Within PBEsol, CdTe (+1.5% (001) biaxial strain) is found to have a softest optical mode frequency at q = 0 (negative if unstable) of 137.7 1/cm, an orientation-averaged phonon thermal conductivity at room temperature of 6.375 W/(m·K), a 300 K lattice thermal conductivity (LTC) transverse to the c axis of 6.426 W/(m·K), a c-axis lattice thermal conductivity at room temperature of 6.272 W/(m·K) and an orientation-averaged phonon thermal conductivity at room temperature for isotopically pure material of 6.516 W/(m·K). Measurements on unstrained CdTe (F-43m) find a thermal conductivity of 6.28 W/(m K), a thermal conductivity of 7.5 W/(m K) (300 K) and a thermal conductivity of 0.06 W/(cm K) (298 K, approximate value).

wurtzite BeO was studied in DD-RSH-CAM, where its calculated band-gap energy equals 11.71 eV. Measurements on it find a band gap of 10.6 eV.

Within r2SCAN+rVV10, K2SiP2 in Ibam is found to have a calculated band-gap energy of 1.49 eV.

Within r2SCAN, La3Sn3As2 in Cmcm is found to have a D_calc of 6.59 g cm⁻³, an energy above the convex hull of competing phases of 135 meV atom⁻¹, a cohesive energy per atom of 4.48 eV/atom and a density of states at the Fermi level of 0.52 per eV per atom.

K2Cu2GeS4 in P2/c was studied in PET-MAD corrected by r2SCAN, by classical dynamics, where its activation energy for Cu diffusion in the perfect crystal from MD with a DFT-corrected potential equals 1.32 eV.

CsCrF3 in P4/mmm was studied in r2SCAN+U, where its D_calc equals 4.99 g cm⁻³ and its energy above the convex hull of competing phases equals 99 meV atom⁻¹.

Within PBE, Tb2Ti2O5S2 in I4/mmm (remark: 4f moments left out) is found to have a magnetic moment of 0.00 μB/atom.

Within r2SCAN, HfTi3N4 in Cmmm is found to have a mean atomic volume of 10.1 Å³/atom.

Within r2SCAN, fully quasi-harmonic, Ba2LaSbO6 in R-3 is found to have an αV/3 at room temperature (r2SCAN, full QHA) of 8.8 ×10⁻⁶ K⁻¹.

LaRu2Al2B in P4/mmm was studied in r2SCAN, where its λ × mean-squared phonon energy equals 181 meV² and its logarithmic average phonon frequency ω_log in r2SCAN equals 21.0 meV.

Au (at p = 4.5 GPa) was studied in PET-OMAD-S (machine-learned potential), where its G_Hill equals 22.89 GPa, its polycrystalline Young's modulus (Hill) equals 65.96 GPa, its C11 equals 205.0 GPa, its C12 equals 177.9 GPa, its C44 equals 32.54 GPa and its Poisson's ratio νH in the Hill approximation equals 0.441. Experiment gives Au (Fm-3m) at ambient pressure a shear modulus of 27.8 GPa (298 K), a C12 of 157 GPa (single crystal, 298 K, adiabatic) and a Poisson's ratio of 0.44 (293 K). Experiment gives Au (fcc, Fm-3m) at ambient pressure a Young's modulus of 78 GPa, a C11 of 186 GPa (single crystal, 298 K) and a C44 of 42 GPa.

Within PBEsol, Cs2SrV4O12 in P4/mmm (at 1.5 GPa) is found to have a static dielectric constant of 7.8.

Li14Sr2Ga3 in R32 was studied in PBEsol, where its ΔEf equals -0.13 eV/atom.

Within an independent-particle absorption spectrum (r2SCAN+rVV10, shifted to HSE06's gap), SrBr2F in I4/mmm is found to have a birefringence at 589 nm of 0.325, an index of refraction n for 589 nm light of 1.74 and a calculated optical absorption edge minus bandgap of 2.32 eV.

ZrNi3 in P63/mmc was studied in r2SCAN, where its mean atomic volume equals 12.8 Å³/atom.

Within Boltzmann equation in r2SCAN, ScGaO3 in C2/m (temperature: 300) is found to have an average κL (r2SCAN, 300 K) of 22.0 W/(m·K).

Within HSE06 with spin-orbit coupling, PbAlIO6 in P312 is found to have a fraction of the CBM spin texture along a single axis (HSE06) of 50 %, a HSE06 spin splitting at the conduction band minimum of 15 meV, an Eg (HSE06+SOC) of 3.25 eV, a HSE06 spin-splitting energy ΔE at the VBM of 2 meV, a Rashba spin-orbit coupling parameter at the bottom of the conduction band in HSE06 of 0.34 eV Å and an overall single-axis fraction of the CBM spin texture (HSE06) of 50 %.

Hf7Ge3O20 in P1 was studied in r2SCAN, where its magnetic moment equals 0.00 μB/atom.

Within r2SCAN, Li2TcO3 in C2/m is found to have a mean atomic volume of 8.6 Å³/atom.

polydymite (Ni3S4) was studied in r2SCAN, where its shear modulus equals 51.3 GPa and its Young's modulus (Y) equals 132 GPa.

Within PET-OMat-S (machine-learned potential), α-quartz GeO2 (at p = 1.5 GPa) is found to have a softest optical mode frequency at q = 0 (negative if unstable) of 113.5 1/cm.

Within PBE, Ta5ZnB4 in P4/m is found to have a mean atomic volume of 12.3 Å³/atom.

Within PBE+U, SrTlMnO3 in Cmce is found to have a lattice parameter a of 5.700 Å, a unit-cell edge length b of 11.16 Å and a unit cell dimension c of 12.79 Å.

Within r2SCAN, CaCeSi4 in P6/mmm is found to have a D_calc of 4.08 g cm⁻³, an energy above the convex hull of competing phases of 80 meV atom⁻¹, a cohesive energy per atom of 4.59 eV/atom and a density of states at the Fermi level of 0.74 per eV per atom.

An isolated sheet of WMoSe4 in Pmmn (layer count 2) was studied in rev-vdW-DF2, where its cleavage energy Ecl equals 0.37 J m⁻².

Within r2SCAN, Gd3Sc3Pd2Pt in P-62m is found to have a mean atomic volume of 23.2 Å³/atom.

CuCdO2 in P2_1/m was studied in r2SCAN, where its D_calc equals 6.82 g cm⁻³, its energy above the convex hull of competing phases equals 77 meV atom⁻¹ and its cohesive energy per atom equals 3.59 eV/atom.

Within PBEsol, antifluorite Li2Se (at p = 6 GPa) is found to have a reciprocal of the direction-averaged inverse hole effective mass of 0.522 m₀.

cubic double perovskite Sr2CrReO6 was studied in r2SCAN, where its max. atomic moment equals 2.19 μB, its volume magnetization μ0M equals 0.10 T and its abs((N_↑ − N_↓)/(N_↑ + N_↓)) at EF equals 100 %. Measurements on Sr2CrReO6 (Fm-3m) find a saturation moment per atom of 0.129 μB (film, magnetometry).

CsLuO2 in R-3m was studied in r2SCAN, where its magnetic moment equals 0.00 μB/atom.

NaZnP in P4/nmm was studied in r2SCAN, averaged at 300 K, where its average hole effective mass equals 0.45 m₀.

zinc-blende SiC ([110] axis strained uniaxially by +1%) was studied in WC (remark: doubtful: the result may have an error that comes from the set-up or the analysis), where its effective mass of electrons equals 0.30 m₀. When unstrained SiC (zincblende, F-43m) is measured, the electron mass is 0.31 m_e.